First-principles data

Crystal, Symmetry, Case, Theory, Remark, Result, measured
amorphous Si (2.262 g/cm3), -, -, r2SCAN+rVV10, a learned potential made the glass, Cahill-Pohl minimum thermal conductivity at room temperature 1.0 W m⁻¹ K⁻¹; high-T Cahill-Watson-Pohl minimum thermal conductivity 1.3 W m⁻¹ K⁻¹; longitudinal sound velocity vl 7.86 km s⁻¹; shear-wave velocity VS 4.64 km s⁻¹, -
monoclinic AgCuAl2Te2Se2(001) surface, "C2, #5", -, r2SCAN+rVV10, -, specific surface energy 0.72 J m⁻², -
RbMgBi, P4/nmm, "Sb substituting for Bi, 1 in 8", r2SCAN+rVV10, doubtful: it includes the strain energy of another functional's geometry, substitution energy E_sub -0.32 eV, -
cubic AgAsF6, "Fm-3m, #225", -, r2SCAN+rVV10, -, volume per atom 17.8 A^3/atom, -
SrB2S4, R-3, +2% biaxial strain in the (0001) plane, hybrid DFT (HSE06), -, εzz (z normal to the (0001) plane) -1.446 %, -
tetragonal copper magnesium zinc fluoride (CuMgZnF6), "P42nm, #102", -, r2SCAN+U, -, max. atomic-sphere spin moment ms 0.83 Bohr magnetons; ΔE (lowest non-altermagnetic order minus lowest altermagnetic order) -1.2 meV per magnetic atom, -
Mg8Cd16Zn7MnSe32, I-4, -, hybrid DFT (HSE06), -, theoretical band gap 2.17 eV, -
rhombohedral cerium europium oxide (CeEu3O6), "R-3, #148", -, hybrid DFT (HSE06), -, theoretical energy gap for one spin direction 4.48 eV, -
RbLiReCl6, P-31c, -, r2SCAN+rVV10, -, site-averaged Re spin moment (incl. induced contributions) 3 Bohr magnetons, -
BaSrTe2, R-3m, -, r2SCAN + spin-orbit coupling, -, Seebeck coefficient along a at zero doping and T = 900 K -312 μV K⁻¹; Seebeck coefficient along c at zero doping and T = 900 K -304 μV K⁻¹, -
beta-NaFeO2, -, -, r2SCAN+rVV10, -, volume per atom 13.3 A^3/atom, volume 13.60 Å³/atom (diffraction)
Zr6GaP2, P-62m, -, DFT (r2SCAN), -, DOS at EF 0.25 per eV per atom, -
KNaTeO3·3H2O, P31c, -, DFT (r2SCAN), -, ΔE_hull 0.0 meV per atom; atomisation energy per atom 3.65 eV per atom; density 2.97 g/cm³; spin-orbit-corrected formation energy per atom -1.295 eV per atom, -
sodalite-type Ca4Al6O13, -, "aluminum-on-calcium antisite defect, under the most favorable growth conditions for the defect", r2SCAN with HSE06 band edges, -, formation energy in the +1 charge state with the Fermi level at the valence band maximum -3.06 eV, -
Y2Ni3Ge2, C2/m, -, DFT (r2SCAN), -, resistivity–mean free path product along the worst axis 36.3 ×10⁻¹⁶ Ω m², -
monoclinic aluminum chloride (AlCl3), "P21/c, #14", 8 GPa, GLLB-SC, -, mh* (harmonic average over directions) 1.339 m_0, -